DFT results

Calculations on delafossite LuAgO2 in R-3m with r2SCAN (remark: without LO-TO splitting) yield a maximum zone-center phonon frequency (no LO-TO splitting) of 622 cm^-1.

In the lab, MgGeN2 (Pna21) shows a band gap of 4.28 eV (film, optical transmittance). With HSE06@PBE, we obtain for MgGeN2 in R-3m a calculated lowest direct band-gap energy E_dir of 4.111 eV.

Calculations on the thorium uranium boride ThUB24 in P4/mmm with LDA yield a reflectance at a wavelength of 58.4 nm from time-dependent density functional theory of 34.1 %, a reflectance at a wavelength of 30.4 nm from time-dependent density functional theory of 1.75 %, a 1/α at 58.4 nm (TDDFT) of 7.3 nm and a 1/α at 30.4 nm (TDDFT) of 36.0 nm.

Calculations on PbHgF8 in P4/mbm with HSE06 yield a calculated band-gap energy of 3.37 eV.

Calculations on Zr5Ge3C in P6_3/mcm with PBE yield a net spin moment of 0.00 μB/atom.

With HSE06, we obtain for Li4BeN2 in R-3m a calculated lowest direct bandgap of 3.59 eV.

With VASP (PBEsol with hybrid band edges), we obtain for SiC (polytype 4H, dopant Al, dopant concentration 10^17/cm³, growth temp. 1500 °C, anion share 1) a log₁₀ of the valence-band hole concentration in cm⁻³ of 15.26 and a dopant chemical potential relative to saturation of -1.40 eV.

With r2SCAN, we obtain for IrS2 in P42/mnm an electronic density of states near the Fermi level (within about 0.2 eV) of 0.844 states/eV per atom.

Calculations on BiTeI in P3m1 with PBE yield a cell volume per atom of 42.9 Å3/atom.

Calculations on Th5Al3 in P63/mcm with the learned potential PET-MAD, at its own relaxed structure and not DFT's yield a V0 (MLIP-relaxed structure) of 28.74 Å3/atom, a MLIP formation energy (MLIP-relaxed structures) of -0.261 eV atom⁻¹ and an energy relative to competing phases from a machine-learning potential at its own optimized geometries of 81 meV/atom.

With HSE06, we obtain for NdZnSbO in P4/nmm (remark: 4f levels left out) a calculated band-gap energy of 0.76 eV.

With r²SCAN+rVV10, we obtain for BSCl in P2_1/c a cell volume per atom of 17.4 Å3/atom.

As measured, Ge (Fd-3m) has a highest zone-centre phonon of 300.5 cm⁻¹ (diamond cubic, 300 K, micro-Raman spectroscopy). With TPSS, we obtain for α-Ge (remark: without LO-TO splitting) a maximum zone-center phonon frequency (no LO-TO splitting) of 281 cm^-1.

Experimentally, KAlO2 (cubic, Fd-3m) has a refractive index of 1.603 (single crystal, at 589 nm). Calculations on the potassium aluminum oxide KAlO2 in Ima2 with r²SCAN, of the electrons alone, at long wavelengths yield a birefringence of 0.006 and an index of refraction (n) of 1.610.

Calculations on TlSbSe2 in R-3m with r2SCAN yield a ρ_calc of 6.97 g/cc and an E_coh of 2.81 eV atom⁻¹.

With r2SCAN, we obtain for TlFeO2 in R3 a net spin moment of 0.00 μB/atom.